r2SCAN+rVV10 gives Tl4Zr6CCl18 (C2/m) a nearest-neighbour bond length d(Zr–C) of 2.28 angstrom, a nearest-neighbour bond length d(Zr–Cl) of 2.52 angstrom and a nearest-neighbour bond length d(Tl–Cl) of 3.04 angstrom. PBEsol+D3(BJ) gives C6N4 (P21/c) (+1.6% biaxial strain in the (010) plane) (remark: doubtful) a hole effective mass (harmonic mean over directions) of 2.357 m0. vdW-DF2 predicts that SrGe4Se2S3 (Immm) has a formation enthalpy of -0.69 eV per atom. r2SCAN+U gives monoclinic CuNiCoFeO<sub>4</sub> (P2<sub>1</sub>/m) a magnetization M of 0.25 Bohr magnetons per atom. r2SCAN predicts that CsLiSO4 (P21/c) has a volume of 16.2 Å^3/atom. Experimentally, CsLiSO4 (Pnma) has a volume of 16.19 Å³/atom (diffraction). r2SCAN predicts that TiMnPt6 (P4/mmm) has a B<sub>0</sub> of 241 GPa. r2SCAN predicts that orthorhombic intermetallic Zr<sub>6</sub>Fe<sub>2</sub>Ga (Immm) has a Zr 4d electron count per atom (filled states) of 3.1, an occupied Zr 4d band centre relative to E<sub>F</sub> of -1.68 eV, a Fe 3d electron count per atom (filled states) of 6.8, an occupied Fe 3d band centre relative to E<sub>F</sub> of -2.19 eV, a Ga 4s electron count per atom (filled states) of 1.2 and an occupied Ga 4s band centre relative to E<sub>F</sub> of -6.68 eV. HSE06 gives K2TlCrCl8 (P2/m) a theoretical smallest direct gap of 2.85 eV and a theoretical SOC-corrected band gap of 2.57 eV. r2SCAN predicts that triclinic intermetallic Ir<sub>2</sub>Cu<sub>2</sub>Zn<sub>3</sub> (P-1) has an average Bader volume of Ir of 18.1 Å3, an average Bader volume of Cu of 11.6 Å3 and an average Bader volume of Zn of 11.0 Å3. r2SCAN with HSE06 band edges gives Mg replacing Al (Mg<sub>Al</sub>) in tetragonal InAlP<sub>2</sub> (indium aluminum phosphide) (P-4m2) a number of unpaired spins in charge state 0 of 1 and a number of unpaired spins in charge state -1 of 0.00. r2SCAN with HSE06 band edges gives interstitial H in sulvanite Cu3NbS4 (P-43m) a zero-phonon line (ZPL) for hole capture at q = 0 of 1.55 eV, a lattice reorganization energy λ (h⁺ capture, initial q = 0) of 0.90 eV, a peak emission energy E<sub>em</sub> for hole capture at charge 0 (if radiative) of 0.66 eV and a full width at half maximum of the emission band at 300 K for hole capture at charge 0 of 0.53 eV. r2SCAN predicts that tetragonal intermetallic V<sub>2</sub>FeRu (P4/mmm) has a DOS at E<sub>F</sub> of 1.01 per eV per atom. r2SCAN predicts that monoclinic intermetallic Ba<sub>2</sub>ZnGa<sub>2</sub> (C2/m) has an optical dielectric constant (real part, 633 nm) of 3.9 and an imaginary part of the dielectric constant at a wavelength of 633 nm of 16. r2SCAN+rVV10 gives monoclinic C<sub>6</sub>H<sub>2</sub>BrClI<sub>2</sub> (P2<sub>1</sub>) a barycentre of the filled part of the Br 4p band referenced to the valence band edge E<sub>v</sub> of -2.68 eV, a Cl 3p electron count per atom (filled states) of 5.1 and a barycentre of the filled part of the Cl 3p band referenced to the valence band edge E<sub>v</sub> of -3.46 eV. r2SCAN gives MgAu3Sn (Pmmn) an interband part of Im ε(ω) at a photon energy of 0.5 eV of 92, an interband part of Im ε(ω) at a photon energy of 0.75 eV of 86, an interband part of Im ε(ω) at a photon energy of 1 eV of 63, an interband part of Im ε(ω) at a photon energy of 1.25 eV of 51, an interband part of Im ε(ω) at a photon energy of 1.5 eV of 31 and an interband part of Im ε(ω) at a photon energy of 2 eV of 15. r2SCAN+rVV10 predicts that the (011) surface of RhZn2Ga (Cmme) has a WF of 4.72 eV. a hybrid's calculation of manganese's light (HSE06 ΔSCF on r2SCAN+U's structure, scaled to measurement) gives tetragonal Li<sub>2</sub>CaZrF<sub>8</sub> (lithium calcium zirconium fluoride) (I-4m2) a Mn²⁺ emission energy of 2.18 eV. r2SCAN with HSE06 band edges predicts that I replacing Se (I<sub>Se</sub>) in pyrite-type iron diselenide (Δμ at the growth limit of lowest defect ΔH<sub>f</sub>) has a defect formation energy of the +1 charge state for E<sub>F</sub> at the valence band edge of 1.45 eV and a defect formation energy of the 0 charge state for E<sub>F</sub> at the valence band edge of 3.02 eV. r2SCAN+rVV10 predicts that rhombohedral Ba<sub>3</sub>Al<sub>3</sub>As<sub>5</sub> (barium aluminum arsenide) (R-3c) has a shear modulus of elasticity of 20.4 GPa, an E-modulus of 52.3 GPa, a Poisson's ratio ν of 0.28, a calculated density of 4.50 g cm⁻³, a bulk modulus of 40.2 GPa and a universal anisotropy index A^U of 0.58. Experimentally, it has a density of 4.499 g/cm³ (rhombohedral, 200 K, from X-ray cell). r2SCAN predicts that La2Ir4GaSn3 (P-4m2) has a Ga NQCC (absolute value) of 7.42 MHz and a Ga NQR frequency ν<sub>NQR</sub> (highest line) of 3.71 MHz. optPBE-vdW gives tetragonal intermetallic Be<sub>2</sub>SnPbBi<sub>4</sub> (I-4) (constrained to the Be<sub>2</sub>SnPbSb<sub>4</sub> lattice) a mean density of states in a window of roughly ±0.2 eV centred on E<sub>F</sub> of 0.144 states/eV per atom. vdW-DF3-opt1 predicts that tetragonal intermetallic HfTiNbAu (P4mm) has a volume of 17.8 Å^3/atom. Boltzmann equation in PET-MAD, on a structure that the potential relaxed and DFT didn't predicts that Zn2TiO4 (P4122) (temperature: 300) has an average lattice thermal conductivity at 300 K from the Boltzmann transport equation with a machine-learned potential of 4.69 W/mK, a lattice thermal conductivity along the most conductive direction at 300 K from the Boltzmann transport equation with a machine-learned potential of 5.07 W/mK, a MLIP-BTE phonon thermal conductivity at 300 K, minimised over all directions of 4.49 W/mK, a lattice thermal conductivity anisotropy ratio κ<sub>max</sub>/κ<sub>min</sub> at 300 K (BTE, machine-learned potential) of 1.13, a mean lattice contribution to the thermal conductivity at 300 K with all elements monoisotopic (Boltzmann equation, machine-learnt potential) of 4.71 W/mK and a MLIP-BTE average phonon linewidth normalized by frequency at 300 K of 4.53 %. r2SCAN predicts that tetragonal Ba<sub>2</sub>PdGaO<sub>2</sub> (barium palladium gallium oxide) (P4/nmm) has a B<sub>0</sub> of 83 GPa.